DFT results

| crystal | space group | functional | remark | energy of formation [eV per atom] | observed |
|---|---|---|---|---|---|
| orthorhombic lithium hydrosulfide (LiSH) | Pmc2_1, orthorhombic | DFT-r2SCAN | - | -0.9 | LiSH (phase not stated): formation enthalpy -60.1 kcal/mol, or -0.869 eV/atom (298 K) |
| thortveitite-type yttrium disilicate | - | MS2 | doubtful: it includes the strain energy of another functional's geometry | -3.4 | - |
| cubic Cs2NaInAt6 | Fm-3m, cubic | r2SCAN+rVV10 | - | -1.0 | - |
| tetragonal Cr-Cu-Ga compound Cr2Cu5Ga3 | P4/nmm, tetragonal | DFT-r2SCAN | - | -0.1 | - |
| HfSn | P213 | DFT-r2SCAN | - | -0.3 | - |
| orthorhombic strontium orthoplumbate (Sr2PbO4) | Cmce, orthorhombic | DFT-r2SCAN | - | -2.2 | Sr2PbO4 (Pbam): formation enthalpy -1565 kJ/mol, or -2.317 eV/atom (powder, 298.15 K, isoperibol solution calorimetry in 6M HCl) |
| hexagonal titanium gold arsenide Ti6AuAs2 | P-62m, hexagonal | SOGGA | doubtful: it includes the strain energy of another functional's geometry | -0.7 | - |
| Ni3Si2O5(OH)4 | P31m | r2SCAN+U+rVV10 | - | -1.8 | - |
| Rb2In2As3 | C2/m | r2SCAN+rVV10 | - | -0.5 | - |
| monoclinic barium chromate (BaCrO4) | P2_1/c, monoclinic | DFT-r2SCAN | - | -2.6 | BaCrO4 (Pnma): formation enthalpy -1446 kJ/mol (298 K) |
| tetragonal lithium calcium yttrium oxide LiCa2YO4 | I4_1/amd, tetragonal | DFT-r2SCAN | - | -3.1 | - |
| Ge4Te2SeS | Fmm2 | r2SCAN+rVV10 | - | -0.1 | - |
| MgNi2Si2 | I4/mmm | DFT-r2SCAN | - | -0.4 | - |
| rhombohedral MgHg3S2Te2 | R3m, rhombohedral | DFT-HSE06 | - | -0.4 | - |
| rhombohedral Pb2Zn3S3Se2 | R3m, rhombohedral | r2SCAN+rVV10+SOC | - | -0.7 | - |
| tetragonal Mn-Pt-Sn compound MnPt6Sn | P4/mmm, tetragonal | DFT-r2SCAN | - | -0.4 | - |
| orthorhombic niobium palladium phosphide NbPdP | Pnma, orthorhombic | DFT-r2SCAN | - | -0.7 | - |
| hexagonal cesium tantalum selenide CsTaSe3 | P6_3mc, hexagonal | r2SCAN+rVV10 | - | -1.2 | - |
| orthorhombic tantalum niobium nitride TaNbN2 | Imm2, orthorhombic | SevenNet-l3i5 (machine-learned potential) | - | -1.0 | - |
| orthorhombic iron platinum boride FePtB2 | Amm2, orthorhombic | r2SCAN+rVV10 | doubtful: it includes the strain energy of another functional's geometry | -0.1 | - |
| calomel (mercurous chloride) | - | DFT-PBE | - | -0.6 | formation enthalpy -132.6 kJ/mol, or -0.6872 eV/atom (tetragonal, 298 K) |
| CuGa3As2Se2 | P-4m2 | OFR2 | - | -0.4 | - |
| CaRhIn5 | P4/mmm | DFT-r2SCAN | - | -0.5 | - |
| monoclinic Sr-Au-Zn compound SrAuZn11 | C2/m, monoclinic | DFT-r2SCAN | - | -0.2 | - |